Simulation summary

* chalcopyrite magnesium germanium phosphide, holes: HSE06 + spin-orbit coupling Seebeck coefficient α for a doping density of 1e+18/cm³ at 900 K 684 uV/K, Seebeck coefficient α for a doping density of 1e+19/cm³ at 900 K 488 uV/K, Seebeck coefficient α for a doping density of 1e+20/cm³ at 900 K 300 uV/K, Seebeck coefficient α for a doping density of 1e+21/cm³ at 900 K 145 uV/K
* Ti2PdCu in P4/mmm: DFT-r2SCAN formation energy per atom -0.27 eV/atom
* Hf3PdAl3 in Cmcm: DFT-r2SCAN first-neighbor distance r(Pd–Al) 2.43 angstrom, shortest Al–Al bond length 2.54 angstrom, first-neighbor distance r(Hf–Al) 2.82 angstrom
* monoclinic zirconia, Li_i, in the growth that favours it most: r2SCAN with HSE06 band edges defect formation enthalpy with the Fermi energy at midgap -0.69 eV
* C28H28Cu2I2N6S2 in P-1: r2SCAN+rVV10 electric field gradient Vzz at Cu 4.60 ×10²¹ V/m², EFG asymmetry parameter η at the Cu site 0.87, Cu NQCC (absolute value) 24.5 MHz, Cu NQR frequency ν_NQR (highest line) 13.7 MHz, electric field gradient Vzz at S -20.6 ×10²¹ V/m², EFG asymmetry parameter η at the S site 0.90
* CaMg(TeO3)2 in C2/c, at 300 K: DFT-r2SCAN phonon thermal conductivity along the a axis 1.6 W/(m K), lattice thermal conductivity along the b axis 1.1 W/(m K), lattice thermal conductivity along the c axis 1.5 W/(m K)
* CsInS2 in I-4m2: DFT-PBEsol min. optical phonon freq. at Γ (imag. as negative) 58.93 1/cm
* gillespite I (BaFeSi4O10): DFT-HSE06 calculated lowest direct bandgap 4.47 eV
* cesium silver bismuth chloride double perovskite in Fm-3m: rev-vdW-DF2 elastic modulus C33 48.0 GPa, elastic modulus C44 8.4 GPa, elastic modulus C66 8.4 GPa [measured: C44 8.55 GPa (single crystal, 293 K, Brillouin light scattering)]
* PbInGaF6 in P312: DFT-r2SCAN calculated minimum vertical band gap in the presence of SOC 3.42 eV
* Na4TlIn3O8 in R-3m, at 300 K: DFT-r2SCAN phonon frequency below which 50% of the heat is carried 58 1/cm, phonon frequency below which 90% of the heat is carried 177 1/cm
* AuGeTe4 in C2/m, -1.2% biaxial strain in the (010) plane: MACE-MPA-0 (machine-learned potential) min. optical phonon freq. at Γ (imag. as negative) -37.99 1/cm
* MgHg4S5 in I-4m2, electrons: r2SCAN + spin-orbit coupling (remark: The undoped crystal's own electrons and holes change the coefficient by 10 μV/K or more up to 10¹⁸ per cm³ at 600 K and up to 10¹⁸ at 900 K, and the second set's often at heavier doping and lower temperature too. Those values hang on the gap, and on giving electrons and holes the same relaxation time. r2SCAN usually makes a gap too narrow) Seebeck coefficient α for a doping density of 1e+18/cm³ at room temperature -177 uV/K, Seebeck coefficient α for a doping density of 1e+19/cm³ at room temperature -61 uV/K
* ScNiAs in F-43m: DFT-r2SCAN largest longitudinal component of the piezoelectric stress tensor in any direction 0.45 C m⁻², maximum longitudinal piezoelectric strain coefficient 2.9 pC/N, maximum shear piezoelectric response d_shear 5.0 pC/N, abs(dh) 0.0 pC/N, maximum longitudinal piezoelectric voltage coefficient 16.3 mV m/N, max. coupling kt² 0.5 %
* Sr2La4As3O2 in I4/mmm: r2SCAN+rVV10 La NQCC (absolute value) 64.6 MHz, La NQR frequency ν_NQR (highest line) 13.6 MHz, electric field gradient Vzz at O 0.09 ×10²¹ V/m², EFG asymmetry parameter η at the O site 0.00, O NQCC (absolute value) 0.057 MHz, O NQR frequency ν_NQR (highest line) 0.017 MHz
* CoCr3(PO4)6 in P1: r2SCAN+U density ρ 3.12 g/cm^3
* SrNb4O11 in P6322: DFT-r2SCAN energy spacing of the two uppermost valence bands 0.00 eV
* Zn2BeO3 in Imm2, holes: r2SCAN + spin-orbit coupling maximum power factor per unit relaxation time (PF/τ) at room temperature 10 ×10¹⁰ W/(m K² s), maximum power factor per unit relaxation time (PF/τ) at 600 K 25 ×10¹⁰ W/(m K² s), maximum power factor per unit relaxation time (PF/τ) at 900 K 43 ×10¹⁰ W/(m K² s)
* Pb2HoAl3O8 in Pn-3m: DFT-r2SCAN (remark: has imaginary modes) largest imaginary phonon frequency -65 1/cm, maximum phonon frequency 1012 1/cm
* BiAsO3 in P2_1/m: r2SCAN+rVV10 modulus of elasticity in shear 20.5 GPa, Young's modulus E 51.4 GPa, Poisson's ratio 0.25, density ρ 6.84 g/cm^3, modulus of hydrostatic compression 24.9 GPa, universal anisotropy 3.8
* Cr2CoC in Pnma: DFT-r2SCAN (remark: metallic, and in good metals electrons carry most of the heat) ratio of bulk to shear moduli (K/G) 1.47, longitudinal acoustic velocity 6.78 km/s, S-wave velocity VS 4.05 km/s, average elastic wave velocity vm 4.48 km/s, Debye temperature 619 K, κph,min 1.8 W/(m K)
* C10H12Cl4MnN2 in P-1: r2SCAN+rVV10 shifted to the HSE06 gap long-wavelength index of refraction 1.69, optical dielectric constant 2.87, n at 589 nm 1.73, zero-frequency electronic birefringence Δn(0) 0.182, optical birefringence at 589 nm 0.197, Abbe number 31
* A15 V3Sn in Pm-3n, -3.6% uniaxial strain along [111]: PBEsol+DMFT largest long-lived d-shell local moment in the paramagnetic state 0.365 μ_B, largest instantaneous d-shell moment m_inst 1.951 μ_B, mass enhancement m*/m 1.399
* BaCaPdO3 in C2/m: DFT-r2SCAN averaged LO-phonon energy ELO 46 meV